Calculated properties

| Crystal | Symmetry | Case | Method | Result | measured |
|---|---|---|---|---|---|
| calcium iridate | No. 182 | +0.5% biaxial strain in the (0001) plane | DFT (PBEsol) | volume 13.5 Å³ per atom | unstrained CaIrO3 (Cmcm): volume = 11.30 Å³/atom (100 K, diffraction) |
| Al2 N4 Sc1 Y1 | No. 12 | +4.5% biaxial strain in the (001) plane, other dimensions held | RS-DDH | theoretical band gap 1.88 eV | - |
| MgZr2Nb | C2/m | - | DFT (r2SCAN) | absorption of a small sphere in water (400 to 700 nm) 15 μm²/μm³; absorption of a small sphere in water (700 to 1350 nm) 4.0 μm²/μm³ | - |
| As3 H2 Mg3 Na1 O12 | No. 15 | - | DFT (r2SCAN) | theoretical band gap 4.49 eV | - |
| Al5 V4 | No. 139 | - | DFT (r2SCAN) | states at the Fermi level 0.42 per eV per atom | - |
| C1 Ga1 Nb1 V1 | No. 164 | - | DFT (r2SCAN) | nearest neighbours (V–C) 2.04 Å; nearest neighbours (Nb–C) 2.17 Å; nearest neighbours (V–Ga) 2.70 Å | - |
| tetradymite Bi2Te2S | - | -3% uniaxial strain along [11-20] | rev-vdW-DF2 | theoretical smallest direct gap 0.404 eV | unstrained Bi2Te2S (R-3m): band gap = 0.22 eV (polycrystal, from the Seebeck coefficient against temperature) |
| La2 O5 Sr3 Te1 | No. 123 | - | DFT (PBEsol) | volume 21.8 Å³ per atom | - |
| La2 Ni1 O4 | No. 64 | at 5 GPa | PBEsol+DMFT | largest lasting moment of a d shell in the paramagnet 1.777 μB; largest instantaneous moment of a d shell 1.848 μB | - |
| nitrosyl bromide | No. 14 | - | hybrid DFT (HSE06) | theoretical band gap 2.34 eV | - |
| ordered Ca2BO3Br0.5Cl0.5 | No. 156 | - | DFT (r2SCAN) | static dielectric constant 12.9 | - |
| Cu2Hg0.25Co0.75GeS4 | No. 121 | substitutionally disordered alloy | DFT (r2SCAN) | density 4.73 g/cm³; volume above Vegard's law -0.2 % | - |